When Cu2NiLa in R3m, No. 160 is calculated with optB86b-vdW, the calculated energy band gap is 0.00 eV. When scheelite-type lead(II) tungstate in I4_1/a, No. 88 (+1% uniaxial strain along [001]) is calculated with HSEsol, the calculated energy band gap is 4.46 eV. As measured, unstrained PbWO4 (scheelite, I41/a) has a band gap of 3.9 eV. When ErDyGeCl2 in P3m1, No. 156 is calculated with HSE (remark: 4f levels left out), the calculated energy band gap is 0.36 eV. When WNCl3 in P-1 is calculated with HSE, the calculated energy band gap is 2.83 eV. When ZnLiCsS2 in I-4m2, No. 119 is calculated with PBE0, the calculated energy band gap is 4.41 eV. We ran HSE on Mg6Sb2PN in Fm-3m, No. 225 and found that its calculated energy band gap is 1.22 eV. We ran r²SCAN on AgPdB2F8 in C2/m, No. 12 and found that its calculated energy band gap is 1.18 eV. When FrAmP2O8 in C2/m, No. 12 is calculated with HSE, the calculated energy band gap is 1.39 eV. We ran HSE on SnZnCa in P6_3mc, No. 186 and found that its calculated energy band gap is 0.00 eV. We ran an optimally tuned hybrid with spin-orbit coupling on Al3AsSe3 in Cm and found that its calculated energy band gap is 2.64 eV. When Ba2ZrO2Se2 in I4/mmm is calculated with r²SCAN, the calculated energy band gap is 1.97 eV. We ran r²SCAN on Ni2Fe in Cm, No. 8 and found that its calculated energy band gap is 0.00 eV. We ran HSE on MnPb2 in I4/mcm (remark: not the ground state) and found that its calculated energy band gap is 0.00 eV. We ran HSE06+D3(BJ) on InGdCl6 in C2/c, No. 15 and found that its calculated energy band gap is 4.90 eV. We ran HSE on yttrium monoaluminate perovskite (-0.8% biaxial strain in the (001) plane) and found that its calculated energy band gap is 7.31 eV. When Mo2Si2Te7 in P312, No. 149 is calculated with r2SCAN+D4, the calculated energy band gap is 1.21 eV. We ran HSE on NaU3O8 in P-62m and found that its calculated energy band gap is 3.24 eV. When ScAg2SrF8 in P-1, No. 2 is calculated with r²SCAN, the calculated energy band gap is 0.24 eV. When rhombohedral Bi2Se3 in R-3m is calculated with HSE06+D3(BJ), the calculated energy band gap is 0.57 eV. As measured, it has a band gap of 0.27 eV (tetradymite, 298 K). We ran HSE on TiInCoS3 in P2_1/m, No. 11 and found that its calculated energy band gap is 1.12 eV. We ran HSE on Cd3Sn2Se2Te3 in R3m, No. 160 and found that its calculated energy band gap is 0.00 eV. When BiInSe3 in R3m is calculated with vdW-DF3-opt1, the calculated energy band gap is 0.74 eV. When BiInSe3 (alloy, R-3m) is measured, the band gap is 0.85 eV (film, optical). We ran HSE on CaBaSe2 in P6_3/mmc, No. 194 and found that its calculated energy band gap is 2.67 eV. When barium digermanide in P-3m1, No. 164 (on the lattice of BaSi2) is calculated with HSE, the calculated energy band gap is 0.00 eV. Experiment gives unstrained BaGe2 (orthorhombic, Pnma) a band gap of 1.0 eV. When TaSr2NO3 in Cmcm, No. 63 (-1.2% biaxial strain in the (010) plane) is calculated with HSE, the calculated energy band gap is 1.92 eV. When CdLaSr in I4/mmm, No. 139 is calculated with r²SCAN, the calculated energy band gap is 0.00 eV. We ran r²SCAN on Y6IrSe5 in C2/m and found that its calculated energy band gap is 0.00 eV. When LiIrS2 in R-3m is calculated with DSH, the calculated energy band gap is 2.40 eV. When CrSrN2 in P2_1/c, No. 14 is calculated with r²SCAN, the calculated energy band gap is 0.20 eV. We ran HSE on W2CuGdO8 in P-1, No. 2 and found that its calculated energy band gap is 2.74 eV. We ran HSE on YLi2KCl6 in R3, No. 146 and found that its calculated energy band gap is 6.63 eV. When Pb2Cu2Br7 in C2/m is calculated with HSE, the calculated energy band gap is 1.21 eV.